{"formula": "CeIn7Pt2 (I4/mmm, Z = 2, single crystal, single-crystal X-ray diffraction)", "source": "experimental", "unit cell volume [Å³]": 453.3}
{"formula": "MnH7C3NO6 (P63, Z = 6, 30 K, diffraction)", "source": "experimental", "unit cell volume [Å³]": 1185}